DFT (r2SCAN) predicts that MgZrIrPd [F-43m] has a ΔE$_{hull}$ of 67 meV atom⁻¹, a cohesive energy of the solid of 5.43 eV/atom, a density of states at the Fermi level of 0.51 per eV per atom, an unenhanced Sommerfeld coefficient γ of 4.80 mJ/(mol K²), a density ρ of 10.25 g/cc and a formation energy E$_f$ calculated with spin–orbit coupling (SOC) of -0.766 eV/atom.
DFT (r2SCAN) gives MgRh$_2$Bi$_2$ [Pmmn] a ΔE$_{hull}$ of 92 meV atom⁻¹, a cohesive energy of the solid of 3.69 eV/atom, a density of states at the Fermi level of 0.45 per eV per atom, an unenhanced Sommerfeld coefficient γ of 5.35 mJ/(mol K²), a density ρ of 10.41 g/cc and a formation energy E$_f$ calculated with spin–orbit coupling (SOC) of -0.199 eV/atom.
DFT (r2SCAN) predicts that Zr5O2N [C2/c] has a ΔE$_{hull}$ of 51 meV atom⁻¹, a cohesive energy of the solid of 6.80 eV/atom, a density of states at the Fermi level of 0.43 per eV per atom, an unenhanced Sommerfeld coefficient γ of 8.00 mJ/(mol K²) and a density ρ of 6.94 g/cc.
DFT (r2SCAN) gives La$_2$Ni$_2$In [P4/mbm] a ΔE$_{hull}$ of 16 meV atom⁻¹, a cohesive energy of the solid of 4.35 eV/atom, a density of states at the Fermi level of 0.69 per eV per atom, an unenhanced Sommerfeld coefficient γ of 8.15 mJ/(mol K²) and a density ρ of 7.51 g/cc. When La2Ni2In (P4/mbm) is measured, the Sommerfeld coefficient is 13 mJ/(mol K²) (from 1 to 4 K, from the heat capacity, on single crystals).
DFT (r2SCAN) gives La$_2$NiPd$_3$Sn$_4$ [P-4m2] a ΔE$_{hull}$ of 24 meV atom⁻¹, a cohesive energy of the solid of 4.56 eV/atom, a density of states at the Fermi level of 0.58 per eV per atom, an unenhanced Sommerfeld coefficient γ of 13.6 mJ/(mol K²), a density ρ of 8.44 g/cc and a formation energy E$_f$ calculated with spin–orbit coupling (SOC) of -0.771 eV/atom.
DFT (r2SCAN) predicts that TiIrPd [Cmcm] has a ΔE$_{hull}$ of 104 meV atom⁻¹, a cohesive energy of the solid of 6.00 eV/atom, a density of states at the Fermi level of 0.66 per eV per atom, an unenhanced Sommerfeld coefficient γ of 4.68 mJ/(mol K²), a density ρ of 13.04 g/cc and a formation energy E$_f$ calculated with spin–orbit coupling (SOC) of -0.688 eV/atom.
DFT (r2SCAN) gives Sr$_3$Pd$_6$In$_2$ [Im-3m] a ΔE$_{hull}$ of 29 meV atom⁻¹, a cohesive energy of the solid of 3.83 eV/atom, a density of states at the Fermi level of 0.42 per eV per atom, an unenhanced Sommerfeld coefficient γ of 10.9 mJ/(mol K²) and a density ρ of 7.58 g/cc.
DFT (r2SCAN) predicts that Zr$_4$Al$_2$S [C2/m] has a ΔE$_{hull}$ of 41 meV atom⁻¹, a cohesive energy of the solid of 5.53 eV/atom, a density of states at the Fermi level of 0.63 per eV per atom, an unenhanced Sommerfeld coefficient γ of 10.36 mJ/(mol K²) and a density ρ of 5.34 g/cc.
DFT (r2SCAN) predicts that Ba$_8$SrIn$_2$ [Imm2] has a ΔE$_{hull}$ of 84 meV atom⁻¹, a cohesive energy of the solid of 2.26 eV/atom, a density of states at the Fermi level of 0.71 per eV per atom, an unenhanced Sommerfeld coefficient γ of 18.4 mJ/(mol K²) and a density ρ of 4.05 g/cc.
DFT (r2SCAN) gives ScZr$_2$Cu$_3$ [Cmmm] a ΔE$_{hull}$ of 42 meV atom⁻¹, a cohesive energy of the solid of 4.67 eV/atom, a density of states at the Fermi level of 0.71 per eV per atom, an unenhanced Sommerfeld coefficient γ of 10.08 mJ/(mol K²) and a density ρ of 6.73 g/cc.
DFT (r2SCAN) predicts that CaNi$_4$Ga [Cmmm] has a ΔE$_{hull}$ of 0.0 meV atom⁻¹, a cohesive energy of the solid of 4.21 eV/atom, a density of states at the Fermi level of 0.66 per eV per atom, an unenhanced Sommerfeld coefficient γ of 9.30 mJ/(mol K²) and a density ρ of 6.87 g/cc.
DFT (r2SCAN) predicts that ordered Ni$_3$Ga$_{0.2}$Al$_{0.8}$ [P4/mmm] has a ΔE$_{hull}$ of 0.0 meV atom⁻¹, a cohesive energy of the solid of 4.75 eV/atom, a density of states at the Fermi level of 0.51 per eV per atom, an unenhanced Sommerfeld coefficient γ of 4.80 mJ/(mol K²) and a density ρ of 8.00 g/cc.
r2SCAN+U predicts that Ca$_3$AcTi$_4$O$_{12}$ [Pm] has a ΔE$_{hull}$ of 5 meV atom⁻¹, a density of states at the Fermi level of 0.15 per eV per atom, an unenhanced Sommerfeld coefficient γ of 7.2 mJ/(mol K²), a density ρ of 5.19 g/cc and a formation energy E$_f$ calculated with spin–orbit coupling (SOC) of -3.476 eV/atom.
r2SCAN+rVV10 gives Mn$_3$Rh$_2$Te$_8$ [C2/m] a ΔE$_{hull}$ of 116 meV atom⁻¹, a cohesive energy of the solid of 3.61 eV/atom, a density of states at the Fermi level of 0.33 per eV per atom, an unenhanced Sommerfeld coefficient γ of 10.1 mJ/(mol K²), a density ρ of 6.89 g/cc and a formation energy E$_f$ calculated with spin–orbit coupling (SOC) of -0.374 eV/atom.
DFT (r2SCAN) gives Nb2CuIn [P4/mmm] a ΔE$_{hull}$ of 60 meV atom⁻¹, a cohesive energy of the solid of 4.80 eV/atom, a density of states at the Fermi level of 0.81 per eV per atom, an unenhanced Sommerfeld coefficient γ of 7.60 mJ/(mol K²) and a density ρ of 8.85 g/cc.
DFT (r2SCAN) predicts that AuInAs$_2$ [P2/m] has a ΔE$_{hull}$ of 132 meV atom⁻¹, a cohesive energy of the solid of 2.97 eV/atom, a density of states at the Fermi level of 0.38 per eV per atom, an unenhanced Sommerfeld coefficient γ of 3.56 mJ/(mol K²), a density ρ of 8.55 g/cc and a formation energy E$_f$ calculated with spin–orbit coupling (SOC) of -0.092 eV/atom.